First-principles data

Q: What does PET-OMat-S (machine-learned potential) give for NbTaGe (P4/nmm)?
A: The volume is 17.5 Å^3/atom.

Task: estimate the DFT (r2SCAN) result for HfNb$_2$Cr$_8$Al (R3m).
Answer: volume 13.7 Å^3/atom

Q: What does DFT (r2SCAN) give for ThMg (P4/nmm)?
A: The volume is 28.2 Å^3/atom.

Task: estimate the DFT (PBEsol) result for RuPtCuAl$_3$ (Cmmm) (superlattice with a 2 + 2 repeat).
Answer: volume 13.5 Å^3/atom

Q: What does r2SCAN+rVV10 give for Sr2RhSi (R3m)?
A: The volume is 31.2 Å^3/atom.

Q: What does DFT (r2SCAN) give for monoclinic cesium zinc phosphate?
A: The volume is 16.6 Å^3/atom.
Measurements on CsZnPO4 (P21/c) find a volume of 16.50 Å³/atom (diffraction).

Q: What does r2SCAN+rVV10 give for Ba$_2$Ag$_7$ (Cmcm)?
A: The volume is 23.0 Å^3/atom.

Task: estimate the hybrid DFT (HSE06) result for TaNbInC (P-3m1).
Answer: volume 15.5 Å^3/atom

Q: What does DFT (r2SCAN) give for HfScZn$_2$ (Fm$\bar{3}$m)?
A: The volume is 18.0 Å^3/atom.

Task: estimate the r2SCAN+rVV10 result for pyrite-type manganese disulfide.
Answer: volume 18.2 Å^3/atom
Experiment gives it a volume of 18.76 Å³/atom (diffraction).

Q: What does DFT (r2SCAN) give for Na2Li2ZnTeO6 (C2)?
A: The volume is 10.5 Å^3/atom.

Task: estimate the DFT (PBE) result for rock-salt EuTe (Fm-3m).
Answer: volume 34.7 Å^3/atom
Measurements on it find a volume of 35.68 Å³/atom (diffraction).

Q: What does DFT (r2SCAN) give for HfCdZn$_4$ (P4/mmm)?
A: The volume is 16.4 Å^3/atom.

Task: estimate the PET-MAD (a learned potential that was trained on r2SCAN), at its own relaxed structure and not DFT's result for CaC2-type barium carbide.
Answer: volume 23.2 Å^3/atom

Task: estimate the DFT (PBEsol) result for B4 magnesium selenide (+2.4% equibiaxial strain in (11$\bar{2}$0)).
Answer: volume 26.8 Å^3/atom

Q: What does DFT (r2SCAN) give for Ba2Pd6As5 (I4/mmm)?
A: The volume is 21.2 Å^3/atom.